Within DFT-PBEsol, GaAlSb2 in P-4m2 is found to have a volume per atom of 29.0 Å3/atom.
Within DFT (r2SCAN), Y2TeS2 in P-3m1, #164 is found to have a volume per atom of 26.6 Å3/atom.
Sc8CO4N3 in R-3m, #166 was studied in DFT (r2SCAN), where its volume per atom equals 11.3 Å3/atom.
Within DFT (r2SCAN), VGe2 in I4/mcm, #140 is found to have a volume per atom of 16.0 Å3/atom.
Within N12-SX, beta-Si3N4 is found to have a volume per atom of 10.3 Å3/atom. When it is measured, the volume is 10.42 Å³/atom (diffraction).
PuH2Br in R-3m, #166 was studied in r²SCAN+rVV10, where its volume per atom equals 16.6 Å3/atom.
Ti2PTe2 in R-3m, #166 was studied in r²SCAN+rVV10, where its volume per atom equals 22.1 Å3/atom.
Within DFT (r2SCAN), Cu2STe in P-4m2 is found to have a volume per atom of 20.6 Å3/atom.
ZrV2O6 in Cm, #8 was studied in r²SCAN+U, where its volume per atom equals 11.3 Å3/atom.
Within DFT (r2SCAN), Mn4FeGa in Cmmm, #65 (no spin) is found to have a volume per atom of 10.9 Å3/atom.
C54 NbSi2 was studied in DFT (r2SCAN), where its volume per atom equals 14.7 Å3/atom. As measured, NbSi2 (P6222) has a volume of 14.60 Å³/atom (diffraction).
Within DFT (r2SCAN), Y(IO3)3 in P21/c, #14 is found to have a volume per atom of 15.2 Å3/atom.
Within r²SCAN+U, MgMnO3 in Pnma is found to have a volume per atom of 9.1 Å3/atom.
Ag2CrSe2F in Pmmn, #59 was studied in DFT (r2SCAN), where its volume per atom equals 18.4 Å3/atom.
LiSr2InGe2 in Pnma, #62 was studied in r²SCAN+rVV10, where its volume per atom equals 24.9 Å3/atom. As measured, LiSr2InGe2 (Pnma) has a volume of 25.23 Å³/atom (293 K, diffraction).
Within TM, ScInS2 in P63/mmc is found to have a volume per atom of 21.9 Å3/atom.
RbAlP in C2/m (+0.8% uniaxial strain along [010]) was studied in PET-OMAD-S (machine-learned potential), where its volume per atom equals 25.2 Å3/atom.
C14H18N4O12Zn in P-1, #2 was studied in r²SCAN+rVV10, where its volume per atom equals 8.9 Å3/atom.
Mg7Pd2Ga2 in C2/m was studied in DFT (r2SCAN), where its volume per atom equals 18.1 Å3/atom.
Within r²SCAN+rVV10, Dy5CoSb2 in Pnma, #62 is found to have a volume per atom of 25.7 Å3/atom.
NbGe2 in Fddd, #70 was studied in DFT (r2SCAN), where its volume per atom equals 16.3 Å3/atom.
TiNiCuAl in F-43m, #216 (-0.5% biaxial strain in the (001) plane) was studied in SCAN+rVV10, where its volume per atom equals 12.6 Å3/atom.
Within DFT (r2SCAN), Fr4Pa3Si4O17 in C2/m, #12 is found to have a volume per atom of 18.4 Å3/atom.
Within DFT-PBEsol, In2Al4As5P in P3m1 is found to have a volume per atom of 24.1 Å3/atom.